Zr3C2N in P-3m1 | DFT (PBEsol) | ρ_el-ph (T = 300 K, lowest-resistivity direction) 10.24 μΩ cm | ratio of the largest to the smallest principal resistivity 1.55 | ρ_ph(77 K) from Ziman's resistivity formula 0.64 μΩ cm | relative temperature coefficient of the electron-phonon resistivity, d(ln ρ)/dT, at 300 K 0.501 % per K | electron momentum relaxation time at 300 K (Drude model) 15.8 fs | ħω_p (PBEsol) 5.16 eV
C24H12Br2F8N6O2 in P-1 | r2SCAN+rVV10 | minimum H–O interatomic distance 1.02 Å | minimum C–H interatomic distance 1.08 Å | d_NN(N–N) 1.26 Å | minimum C–N interatomic distance 1.28 Å | minimum C–F interatomic distance 1.33 Å | d_NN(C–C) 1.38 Å
K2SnAs2O6 in P-3m1 | r2SCAN shifted to the HSE06 gap | refractive index extrapolated to infinite wavelength 1.82 | optical permittivity ε_opt 3.31 | index of refraction at 589 nm 1.85 | long-wavelength birefringence 0.093 | birefringence at 589 nm 0.104 | Abbe number V_d 35
monolayer PtTeSe stacked on monolayer HfSeS | r2SCAN+rVV10 | binding energy E_b 14.33 meV/Å^2 | vdW gap width 3.328 Å | dipole-induced potential step at the interface 0.022 eV
C12H11Cl2HgNO3 in P-1 | r2SCAN+rVV10 | hole effective mass m_h* at 9° to the [10−1] axis 13 m_0 | hole effective mass m_h* at 25° from [100] 14 m_0 | effective hole mass along a direction 10 degrees from the crystallographic b axis 36 m_0
BaCu5As3 in Cmcm | r2SCAN meta-GGA | orbital-resolved DOS at E_F for Ba 5d (eV⁻¹ per Ba atom) 0.20 | orbital-resolved DOS at E_F for Cu 3d (eV⁻¹ per Cu atom) 0.19 | orbital-resolved DOS at E_F for As 4s (eV⁻¹ per As atom) 0.037 | orbital-resolved DOS at E_F for As 4p (eV⁻¹ per As atom) 0.56
Ni2Mn3O8 in Pmn2_1 | r2SCAN+U | E_above_hull 35 meV atom⁻¹ | density 5.25 g cm⁻³
ordered Sc0.125Ga0.875N in Cm, substitutional vanadium impurity at the Sc site | HSE06 hybrid DFT (remark: further charges may be stable) | double donor level (+2/+1) above E_v 1.33 eV | double donor level (+2/+1) below E_c 2.05 eV | donor level (+1/0) above E_v 2.05 eV | donor level (+1/0) below E_c 1.33 eV
ScNbNi6 in Pmm2 | r2SCAN meta-GGA | unscreened free-carrier plasma energy ħω_p 3.17 eV | smallest principal Drude plasma energy ħω_p 2.99 eV | energy of the lowest-lying plasmon 9.72 eV | percentage of solar radiation absorbed by an opaque slab 39 % | light transmittance τ_v of a 10 nm layer 16 % | hyperbolic window width 0.00 eV
Ni2AgSi in P4/mmm, (110) face, 7.7 Å film | HSE06 hybrid DFT | DOS near E_F (about ±0.2 eV) 0.287 states/eV per atom
FrBiCl14 in P1 | r2SCAN+rVV10 | valence-band hole effective mass at an angle of 16° to the reciprocal axis a* 5.1 m_0 | hole effective mass m_h* at 5° from the b* axis 21 m_0 | m_h at 14° to [001] 40 m_0
vanadium(II) phosphate in P2_1/c | r2SCAN+U shifted to the HSE06 gap | absorption threshold for vertical transitions at α = 1 μm⁻¹ 4.33 eV | theoretical absorption onset relative to the band gap 0.48 eV | absorption threshold for vertical transitions at α = 10 μm⁻¹ 5.56 eV | direct optical absorption coefficient α at λ = 589 nm 0.00 per μm | ideal PCE at 0.5 μm absorber thickness (direct transitions only) 0.0 %
TiNbSe4 in C2/m | r2SCAN+rVV10 | Nb quadrupolar coupling constant C_Q (absolute value) 50.1 MHz | highest-frequency Nb NQR line 8.33 MHz
ordered CrSe1.5S0.5 in P3m1 | r2SCAN meta-GGA | Weiss constant θ -950 K
rhombohedral caesium germanium bromide | r2SCAN meta-GGA (remark: without LO-TO splitting) | top zone-centre optical mode 169 cm-1 [experimental value: highest zone-centre phonon 160 cm⁻¹ (powder, unpolarised Raman)]
FrK2F3 in P-3m1 | SG4 | lowest zone-center optical phonon frequency (negative if imaginary) 48.29 cm-1 | average high-frequency dielectric constant 2.249 | orientationally averaged refractive index in the long-wavelength limit 1.500 | birefringence (n_e − n_o) -0.036
CsK2Au2 in Cmc2_1 | DFT (PBEsol) | DOS near E_F (about ±0.2 eV) 0.483 states/eV per atom | Hill-averaged shear modulus G_H 4.64 GPa | Young's modulus (Voigt–Reuss–Hill average) 12.36 GPa | Poisson's ratio (Voigt–Reuss–Hill average) 0.331 | polycrystalline longitudinal sound velocity 1.879 km/s | transverse sound velocity v_t of the polycrystalline aggregate 0.944 km/s
Ta3Cr in P4/mmm | PET-OMat-S (machine-learned potential) (remark: without LO-TO splitting) | top zone-centre optical mode 248 cm-1
Ti2CuAl in Pmmm | DFT (PBEsol) | enthalpy of formation -0.24 eV atom⁻¹
La2Rh3PtAs4 in P-4m2 | r2SCAN meta-GGA | principal component of the electric field gradient at the lanthanum site -0.62 ×10²¹ V/m² | asymmetry parameter of the electric field gradient at La 0.33 | La quadrupolar coupling constant C_Q (absolute value) 3.08 MHz | highest-frequency La NQR line 0.652 MHz
Rh3V2O10 in P2_1/c | r2SCAN meta-GGA | enthalpy of formation -1.64 eV atom⁻¹
Au2SnS3 in Cmc2_1 | r2SCAN+SOC | relaxation-time-normalized electrical conductivity of the undoped crystal parallel to the a axis at 900 K 0.0015 ×10¹⁸ per Ω m s | undoped conductivity σ along lattice vector b divided by scattering time τ at 900 K 0.0019 ×10¹⁸ per Ω m s | relaxation-time-normalized electrical conductivity of the undoped crystal parallel to the c axis at 900 K 0.0026 ×10¹⁸ per Ω m s
chalcopyrite ZGP, +2% uniaxial strain along [110] | HSE06 hybrid DFT | average Poisson strain -0.458 %
Mg3AsP in P2_1/m | r2SCAN and r2SCAN+rVV10 | static relative permittivity 10.9
BaSn3O4 in P-62c, at 600 K | r2SCAN meta-GGA | lattice component of thermal conductivity (κ_l) 1.8 W m⁻¹ K⁻¹ | lattice contribution to thermal conductivity in the isotopically pure limit 1.8 W m⁻¹ K⁻¹ | lattice thermal conductivity including grain-boundary scattering (100 nm grains) 1.4 W m⁻¹ K⁻¹ | lattice thermal diffusivity α_L 0.89 mm²/s | volumetric specific heat at constant volume 2.03 MJ/(m³ K) | anharmonic linewidth/frequency (heat-capacity-weighted, %) 6.0
MgTe in P42/mnm, at 300 K | r2SCAN+rVV10 | wavenumber below which modes carry 50% of the heat in a polycrystal with 100 nm grains 46 cm-1 | wavenumber below which modes carry 90% of the heat in a polycrystal with 100 nm grains 91 cm-1
Ba2Fe2OSe2F2 in I4/mmm, (100) face, 4.1 Å film | r2SCAN meta-GGA | net spin moment 0.89 Bohr magnetons per atom
VCoAs in Pnma | r2SCAN meta-GGA | net spin moment 0.33 Bohr magnetons per atom
Rb2TiTeO6 in R3, at 600 K | r2SCAN meta-GGA | lattice component of thermal conductivity (κ_l) 1.7 W m⁻¹ K⁻¹ | lattice contribution to thermal conductivity in the isotopically pure limit 1.7 W m⁻¹ K⁻¹ | lattice thermal conductivity including grain-boundary scattering (100 nm grains) 1.5 W m⁻¹ K⁻¹ | lattice thermal diffusivity α_L 0.71 mm²/s | volumetric specific heat at constant volume 2.42 MJ/(m³ K) | anharmonic linewidth/frequency (heat-capacity-weighted, %) 5.2
GaS2 in P-1, holes | HSE06+SOC | Seebeck coefficient at 300 K and a carrier concentration of 1e+18 cm⁻³ 695 uV/K | Seebeck coefficient at 300 K and a carrier concentration of 1e+19 cm⁻³ 497 uV/K | Seebeck coefficient at 300 K and a carrier concentration of 1e+20 cm⁻³ 302 uV/K | Seebeck coefficient at 300 K and a carrier concentration of 1e+21 cm⁻³ 124 uV/K
InAl3N4 in Cm, Cr on Al's site | the study of a defect (r2SCAN, against HSE06's band edges) | defect formation enthalpy at mid-gap E_F under the growth conditions most favourable to the defect 0.97 eV
Sr2SnF8 in Cm | r2SCAN meta-GGA | minimum Sn–F interatomic distance 1.98 Å | minimum Sr–F interatomic distance 2.47 Å